Computed values

DFT-r2SCAN run on Sc-Mg-Al compound Sc2MgAl in Fm-3m finished: formation energy from the elements = -0.30 eV/atom
DFT-r2SCAN run on SrTiN2 in P4/nmm finished: static relative permittivity = 25.1
DFT-r2SCAN run on chalcopyrite cadmium tin arsenide in I-42d finished: formation energy from the elements = -0.20 eV/atom [lab value: formation enthalpy -60.7 kJ/mol]
DFT-PBEsol run on Heusler TiPd2Sn in Fm-3m finished: lowest optical-branch frequency at the BZ center (negative for an imaginary mode) = 89.43 1/cm
DFT-r2SCAN run on Na2NbVN4 in P4mm finished: density = 3.68 g/cc, cohesive energy E_c = 4.96 eV/atom
GW (G0W0@r2SCAN) run on 1T-hafnium disulfide in P-3m1, start: r²SCAN finished: calculated E_gap = 2.19 eV [lab value: band gap 1.96 eV (indirect)]
DFT-HSE06 run on cubic Ag2O in Pn-3m finished: calculated lowest direct bandgap = 1.17 eV [lab value: band gap 1.46 eV (p-type)]
DFT-PBEsol run on NbV3O8 in Pmm2, N substituting for O (site 1 of 6), 12.5% N finished: average DOS within approximately ±0.4 eV of the Fermi level = 0.351 states/eV per atom, spin polarization ratio near the Fermi energy = 19.60 %, net magnetic moment of the simulation cell (spin only) = 0.752 μB, maximum spin magnetic moment on a single atom = 0.451 μB
DD-r2SCANH with spin-orbit coupling run on strontium gallium niobium oxide (Sr2GaNbO6) in C2/m finished: calculated E_gap = 5.85 eV [lab value: Sr2GaNbO6 (I4/m): band gap 3.8 eV (powder, diffuse reflectance)]
DFT-r2SCAN run on Li3WO3N in I-43m finished: cell volume per atom = 9.0 Å3/atom
DFT-PBEsol run on rocksalt yttrium monosulfide in Fm-3m, ε_biax = +1.6% in the (001) plane, all other strains zero finished: bulk resistivity × MFP, basal plane = 10.14 10⁻¹⁶ Ω m², c-axis resistivity scaling figure of merit (ρ_0λ) = 9.727 10⁻¹⁶ Ω m², strain energy = 8.858 meV/atom, ⟨σ_∥⟩ (tension positive) = 4.106 GPa
DFT-PBEsol run on hafnium molybdenum silicide (HfMoSi) in P3m1 (remark: without LO-TO splitting) finished: highest optical phonon frequency at Γ = 427 1/cm
PBE+D3(BJ) run on Ca4AsI5 in I4/mmm finished: average electron effective mass = 0.43 m0
PBEsol rigid separation run on WC-gated 2.3 nm HfO2 on 0.5 nm SiO2 IL (Y ×1 in cap plane, N ×3 in O plane) finished: work of separation W_sep = 7.79 J m-2
r2SCAN+rVV10 run on NbSeI3 in P2/c finished: formation energy from the elements = -0.63 eV/atom
DFT-PBEsol run on RbO3Br in R3m finished: lowest optical-branch frequency at the BZ center (negative for an imaginary mode) = 74.79 1/cm
DFT-PBEsol run on ordered Hf0.25Zr0.75C in Pm-3m finished: longitudinal acoustic velocity (polycrystalline average) = 7.601 km/s, transverse wave speed c_T in a polycrystalline solid = 4.621 km/s, Debye characteristic temperature from elastic data = 653.1 K
DFT-r2SCAN run on Tl2HfS3 in C2/m finished: density = 7.12 g/cc, cohesive energy E_c = 4.40 eV/atom
DFT-PBE run on cubic rhenium trioxide, W substituting for Re, on 1 of 8 sublattice sites (remark: doubtful) finished: energy of substitution = -2.41 eV
PBE0@PBE run on BaAlSiH in P3m1, uniaxially strained by -0.8% along [0001] finished: calculated E_gap = 1.70 eV
DFT-r2SCAN run on LiLuMgN2 in P3m1 finished: calculated lowest direct bandgap = 3.35 eV
DFT-PBEsol run on TiWAlC in P63mc finished: electron-phonon resistivity at 300 K = 21.9 μΩ cm
DFT-PBE run on scandium beryllium germanide (Sc2BeGe2) in Immm finished: density = 4.71 g/cc, energy relative to competing phases = 122 meV/atom, cohesive energy E_c = 4.44 eV/atom, DOS at the Fermi level = 0.84 per eV per atom
DFT-r2SCAN run on samarium cobalt germanide (SmCoGe2) in Cmcm finished: formation energy from the elements = -0.65 eV/atom